{"formula": "LiFeAs2O7", "sg": "P2_1, #4", "xc": "r2SCAN+U", "calculated Eg (direct) [eV]": 3.11}
{"formula": "CsLa2Te3", "sg": "P-6m2", "xc": "BEEF-vdW", "crystal density [g cm⁻³]": 5.24, "Fermi-level density of states [per eV per atom]": 0.30}
{"formula": "cubic antiperovskite Ca3PN", "xc": "DFT-HSE06", "calculated Eg (direct) [eV]": 1.61}
{"formula": "KZnAs", "sg": "P63/mmc", "xc": "r2SCAN+rVV10", "remark": "without LO-TO splitting", "highest Γ-point phonon frequency [cm^-1]": 245}
{"formula": "AlN (aluminum nitride)", "case": "(11-20)-oriented surface, 7.8 Å slab", "xc": "SCAN", "calculated Eg^dir [eV]": 3.173, "experiment": "bulk AlN (2H, P63mc): band gap 6.2 eV (300 K)"}
{"formula": "La3Pb", "sg": "Pm-3m", "case": "(111) surface", "xc": "DFT-PBE", "electron work function [eV]": 3.1}
{"formula": "TbH4", "sg": "I4/mmm, #139", "xc": "DFT-r2SCAN", "remark": "4f moments left out", "net magnetization [μB per atom]": 0.0}
{"formula": "PtCu3", "sg": "P-6m2", "xc": "DFT-r2SCAN", "ΔEf [eV atom⁻¹]": -0.1, "experiment": "PtCu3 (Pm-3m): formation enthalpy -43.2 kJ/mol"}
{"formula": "Nb2PTe2", "sg": "P6_3/mmc, #194", "xc": "r2SCAN+rVV10", "current spin polarization P (majority minus minority) [%]": -20, "vF (rms) [10⁵ m/s]": 3.16, "minimum directional plasma frequency [eV]": 1.25, "resistivity scaling figure of merit ρ0 × λ [10⁻¹⁶ Ω m²]": 23.8, "resistivity × electron MFP, best axis [10⁻¹⁶ Ω m²]": 17.5, "ρλ along the worst axis [10⁻¹⁶ Ω m²]": 85.7}
{"formula": "Ti4MoSb", "sg": "P-3m1, #164", "xc": "DFT-r2SCAN", "crystal density [g cm⁻³]": 6.57, "formation energy with respect to competing phases [meV per atom]": 139, "cohesive energy Ec [eV atom⁻¹]": 4.68, "Fermi-level density of states [per eV per atom]": 0.86}
{"formula": "AuBO2", "sg": "R32", "xc": "DFT-PBE", "ΔEf [eV atom⁻¹]": -1.4}
{"formula": "TaVO5", "sg": "Pnma, #62", "xc": "the static χ⁽²⁾, static, by perturbation theory", "static SHG coefficient d for parallel polarizations in the optimal direction [pm/V]": 0.00, "d_powder(ω = 0) [pm/V]": 0.00}